Simulation summary

formula & symmetry & case & functional & remark & result & experimental value \\
\hline
PbRhF6 & R-3m & on the lattice of BaRhF6 & AM05 & doubtful: the smearing may have much effect on the result & degree of spin polarisation around EF -87.78 %; largest on-site spin moment 0.573 μ_B & - \\
CuAgIrBr6 & R3 & - & r2SCAN+D3(BJ)-ATM & doubtful: the smearing may have much effect on the result & degree of spin polarisation around EF -76.80 %; largest on-site spin moment 0.387 μ_B & - \\
MnCaSb2 & P4/nmm, tetragonal & neutral antisite manganese on the antimony sublattice (Mn_Sb) (4-fold site), simulation box of 32 atoms & r2SCAN+rVV10 & not the ground state & degree of spin polarisation around EF -8.01 %; largest on-site spin moment 4.389 μ_B & - \\
MnCuSrGe2 (100) surface & I-4m2, tetragonal & film 6.3 angstroms in thickness & HISS & doubtful & degree of spin polarisation around EF 49.09 % & - \\
Mn3Si & Pm-3n & - & LAK & - & degree of spin polarisation around EF -63.44 %; largest on-site spin moment 3.790 μ_B & Mn3Si (DO3, Fm-3m): ordered moment 1.72 μB (for Mn, B site) \\
CoMnGe & Pnma, orthorhombic & - & PBEsol & - & degree of spin polarisation around EF -29.37 %; largest on-site spin moment 3.012 μ_B & ordered moment 3.54 μB (for Mn, 1.2 K, neutron powder diffraction) \\